{"formula": "Mn2FeTaO6", "sg": "R3, rhombohedral", "xc": "r2SCAN+U", "volume [Å³/atom]": 11}
{"formula": "K2InCl4F", "sg": "P4/mmm, tetragonal", "xc": "r2SCAN+rVV10", "volume [Å³/atom]": 27}
{"formula": "RbPaF6", "sg": "Cmme, orthorhombic", "case": "P = 7.5 GPa", "xc": "PET-MAD-S 1.6+D3(BJ) (machine-learned potential)", "volume [Å³/atom]": 15, "lab value": "RbPaF6 (Cmme) at ambient pressure: volume 17.73 Å³/atom (diffraction)"}
{"formula": "Sc5PdGe4", "sg": "P4/mmm, tetragonal", "xc": "HSE12+SOC", "volume [Å³/atom]": 19}
{"formula": "SrAgLiGe2", "sg": "I-4m2", "xc": "GGA-PBEsol", "volume [Å³/atom]": 20}
{"formula": "TiNi2Rh", "sg": "P4/mmm", "xc": "r²SCAN", "volume [Å³/atom]": 12}
{"formula": "Al2Ni", "sg": "I4/mcm, tetragonal", "xc": "OFR2", "volume [Å³/atom]": 13}
{"formula": "Ca3SeC3", "sg": "P-6m2, hexagonal", "case": "uniaxial [0001] strain of -2.25%", "xc": "SevenNet-l3i5 (machine-learned potential)", "volume [Å³/atom]": 19}
{"formula": "LuI3", "sg": "P63/m", "xc": "CHGNet 0.3.0+D3(BJ) (machine-learned potential)", "volume [Å³/atom]": 46}
{"formula": "silver metavanadate", "sg": "R-3, rhombohedral", "xc": "DFT-LDA", "volume [Å³/atom]": 11, "lab value": "AgVO3 (C2/c): volume 14.08 Å³/atom (diffraction)"}
{"formula": "Ce4Ni6Al23", "sg": "C2/m, monoclinic", "xc": "r²SCAN", "volume [Å³/atom]": 17}
{"formula": "magnesia", "xc": "r²SCAN", "volume [Å³/atom]": 9, "lab value": "volume 9.34 Å³/atom (296 K, diffraction)"}